Calculated properties

monoclinic BaPuF6 (C2, #5)
functional: DFT (r2SCAN)
remark: the magnetic order is undecided
largest atomic moment: 3.57 μB
magnetisation: 0.40 T

Sr4CaPtCd2 (Fmmm)
functional: DFT (r2SCAN)
largest atomic moment: 0.07 μB
magnetisation: 0.00 T
size of the spin polarisation at Fermi level: 2 %
lead of parallel spins over the best other order: 10 meV per magnetic atom

tetragonal Fe2CoNi (P4/mmm, #123)
functional: DFT (r2SCAN)
largest atomic moment: 3.09 μB
magnetisation: 2.19 T
size of the spin polarisation at Fermi level: 68 %
lead of parallel spins over the best other order: 176 meV per magnetic atom

monoclinic FeTaTe3 (P2_1/m, #11)
functional: r²SCAN+rVV10
largest atomic moment: 2.78 μB
magnetisation: 0.00 T
lead of parallel spins over the best other order: -91 meV per magnetic atom

monoclinic Gd2NiSi2 (C2/m, #12)
functional: DFT (r2SCAN)
remark: the magnetic order is undecided
largest atomic moment: 7.25 μB
magnetisation: 1.81 T
size of the spin polarisation at Fermi level: 1 %
lead of parallel spins over the best other order: 0.0 meV per magnetic atom

tetragonal UMn2B2 (I4/mmm, #139)
functional: DFT (PBE)
largest atomic moment: 0.62 μB
magnetisation: 0.01 T
size of the spin polarisation at Fermi level: 39 %

double perovskite Sr2MnTeO6 (P2_1/c, #14)
functional: r²SCAN+U
largest atomic moment: 4.19 μB
magnetisation: 0.00 T
lead of parallel spins over the best other order: -28.4 meV per magnetic atom

MnVF6 (R-3)
functional: DFT (PBE)
largest atomic moment: 3.99 μB
magnetisation: 0.00 T
lead of parallel spins over the best other order: -16 meV per magnetic atom

cubic KMnBO3 (P2_13, #198)
functional: r²SCAN+U
largest atomic moment: 4.26 μB
magnetisation: 0.00 T
lead of parallel spins over the best other order: -36 meV per magnetic atom

tetragonal GdCr2Si2C (P4/mmm, #123)
functional: DFT (r2SCAN)
largest atomic moment: 6.99 μB
magnetisation: 0.00 T
size of the spin polarisation at Fermi level: 0.0 %
lead of parallel spins over the best other order: -7 meV per magnetic atom

monoclinic Ti9Rh7 (Cm, #8)
functional: DFT (r2SCAN)
largest atomic moment: 1.05 μB
magnetisation: 0.00 T
size of the spin polarisation at Fermi level: 0.0 %
lead of parallel spins over the best other order: -103.5 meV per magnetic atom

Cs2CrF6 (Fm-3m)
functional: r²SCAN+U
remark: the magnetic order is undecided
largest atomic moment: 1.63 μB
magnetisation: 0.13 T
lead of parallel spins over the best other order: 0.0 meV per magnetic atom

zinc blende FeAs
functional: DFT (r2SCAN)
largest atomic moment: 3.23 μB
magnetisation: 0.00 T
size of the spin polarisation at Fermi level: 0.0 %
lead of parallel spins over the best other order: -334.2 meV per magnetic atom
expt.: FeAs (MnP type): ordered moment = 0.5 μB (for Fe, helical magnetic structure)

hexagonal CsMnI3 (P6_3/mmc, #194)
functional: DFT (r2SCAN)
largest atomic moment: 4.54 μB
magnetisation: 0.00 T
lead of parallel spins over the best other order: -28 meV per magnetic atom
expt.: ordered moment = 3.7 μB (for Mn, at a low temperature, by neutron scattering)

ThOsI (P4/nmm)
functional: r²SCAN+rVV10
remark: the magnetic order is undecided
largest atomic moment: 0.07 μB
magnetisation: 0.02 T
size of the spin polarisation at Fermi level: 0.0 %
lead of parallel spins over the best other order: 1.2 meV per magnetic atom

orthorhombic Ir3O7 (Immm, #71)
functional: DFT (r2SCAN)
remark: the magnetic order is undecided
largest atomic moment: 0.77 μB
magnetisation: 0.09 T
size of the spin polarisation at Fermi level: 1 %
lead of parallel spins over the best other order: -9 meV per magnetic atom